Simulation summary

formula & space group & case & observed & theory & remark & result \\
\hline
BN & P-6m2, #187 & - & BN (cubic, F-43m): electron mobility 200 cm²/(V s) (300 K), hole mobility 500 cm²/(V s) (5e+18 carriers per cm³, Hall mobility, p-type); BN (zincblende, F-43m): electron mobility 200 cm²/(V s) (n-type, highest achieved, donor density 6e16 cm-3) & PBEsol on HSE06 bands + spin-orbit coupling & - & electron mobility at 300 K (mean over directions) 35.39 cm²/(V s); electron mobility at 300 K (in the basal plane) 50.97 cm²/(V s); electron mobility at 300 K (along c) 4.242 cm²/(V s); electron mobility at 300 K (in the strained plane, on average) 50.97 cm²/(V s); electron mobility at 300 K (normal to the strained plane) 4.242 cm²/(V s); hole mobility at 300 K (mean over directions) 93.60 cm²/(V s) \\
rock-salt BaS & - & under biaxial strain of -2% in the (001) plane & - & PBEsol on HSE06 bands + spin-orbit coupling & - & electron mobility at 300 K (mean over directions) 44.77 cm²/(V s); electron mobility at 300 K (in the strained plane, on average) 44.72 cm²/(V s); electron mobility at 300 K (normal to the strained plane) 44.88 cm²/(V s) \\
delafossite AgInO$_{2}$ & R-3m, #166 & under biaxial strain of -0.5% in the (0001) plane & AgInO2 (delafossite, R-3m): electron mobility 1.4 cm²/(V s) (film, 3.3e+20 carriers per cm³, 298 K, Hall mobility, Sn-doped, degenerate n-type) & PBEsol on HSE06 bands + spin-orbit coupling & - & electron mobility at 300 K (mean over directions) 347.2 cm²/(V s); electron mobility at 300 K (in the strained plane, on average) 302.8 cm²/(V s); electron mobility at 300 K (normal to the strained plane) 436.1 cm²/(V s); hole mobility at 300 K (mean over directions) 19.19 cm²/(V s); hole mobility at 300 K (in the strained plane, on average) 20.43 cm²/(V s); hole mobility at 300 K (normal to the strained plane) 16.72 cm²/(V s) \\
2H-SiC & P63mc & +1% biaxial strain in the (0001) plane & unstrained SiC (4H, P63mc): electron mobility 980 cm²/(V s) (298 K); unstrained SiC (phase not stated): hole mobility 40 cm²/(V s) (single crystal, 300 K) & PBEsol on HSE06 bands + spin-orbit coupling & - & electron mobility at 300 K (mean over directions) 1470 cm²/(V s); electron mobility at 300 K (in the strained plane, on average) 1213 cm²/(V s); electron mobility at 300 K (normal to the strained plane) 1985 cm²/(V s); hole mobility at 300 K (mean over directions) 138.8 cm²/(V s); hole mobility at 300 K (in the strained plane, on average) 114.8 cm²/(V s); hole mobility at 300 K (normal to the strained plane) 186.8 cm²/(V s) \\
GaAl$_{2}$N$_{3}$ & I4/mmm, #139 & under biaxial strain of -1.5% in the (100) plane & - & PBEsol on HSE06 bands + spin-orbit coupling & - & electron mobility at 300 K (mean over directions) 334.4 cm²/(V s); electron mobility at 300 K (in the strained plane, on average) 320.5 cm²/(V s); electron mobility at 300 K (normal to the strained plane) 362.2 cm²/(V s); hole mobility at 300 K (mean over directions) 128.0 cm²/(V s); hole mobility at 300 K (in the strained plane, on average) 136.4 cm²/(V s); hole mobility at 300 K (normal to the strained plane) 111.0 cm²/(V s) \\
In2AlN3 & I-4m2 & - & - & PBEsol on HSE06 bands + spin-orbit coupling & - & electron mobility at 300 K (mean over directions) 1435 cm²/(V s); electron mobility at 300 K (in the basal plane) 1502 cm²/(V s); electron mobility at 300 K (along c) 1303 cm²/(V s); hole mobility at 300 K (mean over directions) 74.31 cm²/(V s); hole mobility at 300 K (in the basal plane) 76.40 cm²/(V s); hole mobility at 300 K (along c) 70.14 cm²/(V s) \\
NaCl-type SrTe & - & - & - & PBEsol on HSE06 bands + spin-orbit coupling & - & electron mobility at 300 K (mean over directions) 70.92 cm²/(V s); electron mobility at 300 K (in the strained plane, on average) 70.92 cm²/(V s); electron mobility at 300 K (normal to the strained plane) 70.92 cm²/(V s); hole mobility at 300 K (mean over directions) 52.57 cm²/(V s); hole mobility at 300 K (in the strained plane, on average) 52.57 cm²/(V s); hole mobility at 300 K (normal to the strained plane) 52.57 cm²/(V s) \\
antifluorite Na$_{2}$Te & - & at a pressure of 2 GPa & - & PBEsol on HSE06 bands + spin-orbit coupling & - & electron mobility at 300 K (mean over directions) 166.4 cm²/(V s) \\
In$_{2}$ScN$_{3}$ & P-3m1, #164 & - & - & PBEsol on HSE06 bands + spin-orbit coupling & - & electron mobility at 300 K (mean over directions) 1101 cm²/(V s); electron mobility at 300 K (in the basal plane) 1071 cm²/(V s); electron mobility at 300 K (along c) 1162 cm²/(V s); hole mobility at 300 K (mean over directions) 116.2 cm²/(V s); hole mobility at 300 K (in the basal plane) 149.2 cm²/(V s); hole mobility at 300 K (along c) 50.15 cm²/(V s) \\
tetragonal rutile SnO$_{2}$ & - & under biaxial strain of +2.25% in the (001) plane & SnO2 (P42/mnm): electron mobility 260 cm²/(V s) (single crystal, undoped) & PBEsol on HSE06 bands + spin-orbit coupling & - & electron mobility at 300 K (mean over directions) 339.7 cm²/(V s); electron mobility at 300 K (in the strained plane, on average) 292.4 cm²/(V s); electron mobility at 300 K (normal to the strained plane) 434.4 cm²/(V s) \\
SrMg$_{2}$N$_{2}$ & P-3m1, #164 & under biaxial strain of +0.8% in the (0001) plane & - & PBEsol on HSE06 bands + spin-orbit coupling & - & electron mobility at 300 K (mean over directions) 308.0 cm²/(V s); electron mobility at 300 K (in the strained plane, on average) 284.9 cm²/(V s); electron mobility at 300 K (normal to the strained plane) 354.2 cm²/(V s) \\
HInO$_{2}$ & Pmn2$_{1}$, #31 & - & - & PBEsol on HSE06 bands + spin-orbit coupling & - & electron mobility at 300 K (mean over directions) 198.4 cm²/(V s) \\
2H-SnS$_{2}$ & P-3m1, #164 & under biaxial strain of -1.5% in the (0001) plane & unstrained SnS2 (P-3m1): electron mobility 51.5 cm²/(V s) (295 K, Hall mobility, highest value in a review's table) & PBEsol on HSE06 bands + spin-orbit coupling & - & electron mobility at 300 K (mean over directions) 73.61 cm²/(V s); electron mobility at 300 K (in the strained plane, on average) 80.98 cm²/(V s); electron mobility at 300 K (normal to the strained plane) 58.87 cm²/(V s) \\
CaAlSiH & P3m1, #156 & - & - & PBEsol on HSE06 bands + spin-orbit coupling & doubtful & electron mobility at 300 K (mean over directions) 159.0 cm²/(V s); electron mobility at 300 K (in the basal plane) 216.7 cm²/(V s); electron mobility at 300 K (along c) 43.63 cm²/(V s) \\
sphalerite (ZnS) & - & at a pressure of 3 GPa & ZnS (cubic, -43m, F-43m): electron mobility 165 cm²/(V s) (300 K, undoped); ZnS (cubic, F-43m) at ambient pressure: hole mobility 0.001 m²/(V s) (298 K) & PBEsol on HSE06 bands + spin-orbit coupling & - & electron mobility at 300 K (mean over directions) 483.9 cm²/(V s); hole mobility at 300 K (mean over directions) 55.48 cm²/(V s) \\